We ran Boltzmann equation in r2SCAN+rVV10 on NiAs-type MgS (space group No. 194) and found that its ratio of coherence conductivity κ_c to total lattice thermal conductivity κ_L at 300 K (BTE with the r2SCAN functional) is 2.44 %, its ratio of largest to smallest principal lattice thermal conductivity at 300 K from the phonon Boltzmann equation at the r²SCAN level is 1.16, its smallest eigenvalue of the κ_L tensor at 300 K (r2SCAN-BTE) is 9.78 W/mK, its r2SCAN Boltzmann-equation mean phonon linewidth relative to frequency at 300 K is 1.45 % and its direction-averaged lattice thermal conductivity κ_L at 300 K from dispersion-corrected r2SCAN is 10.3 W/mK.
When Zn2CdMg2Te5 (space group No. 119) is calculated with r2SCAN with spin–orbit coupling, the undoped conductivity σ along lattice vector a divided by scattering time τ at 900 K is 0.00012 ×10¹⁸ per Ω m s and the undoped electrical conductivity over relaxation time along the c axis at 900 K is 8.1e-05 ×10¹⁸ per Ω m s.
When Rh3CuGa4 (space group I4/mmm) is calculated with MACE-MPA-0 (machine-learned potential) (remark: doubtful: it relaxed to a cell whose proportions differ from the given one's by over 8%), the volume per atom is 13.9 Å³/atom.
When ferrite (Fe) is calculated with PBE+D3, the spin moment at the Fe site is 2.17 μ_B. Experiment gives it an ordered moment of 2.18 μB (for Fe, net of 3d and 4s parts, neutron diffraction).
When Al2Ag2Co (space group No. 160) (antiferromagnetic order between adjacent (11-20) planes) is calculated with DFT (r2SCAN), the net magnetic moment μ is 0.00 μB per atom.
We ran DFT (r2SCAN) on LuMoO4Cl (space group P-1) (at 300 K) and found that its κ_L along a is 2.6 W/mK, its κ_L along b is 2.9 W/mK and its κ_ph ∥ c is 2.6 W/mK.
When SrRh2P2 (space group I4/mmm) is calculated with DFT (r2SCAN), the ω_p (E ∥ a) is 4.5 eV and the plasma frequency ω_p along c is 4.0 eV.
We ran AM05 on RhSi (space group No. 14) and found that its volume per atom is 12.8 Å³/atom. In experiments on it, the volume is 13.04 Å³/atom (diffraction).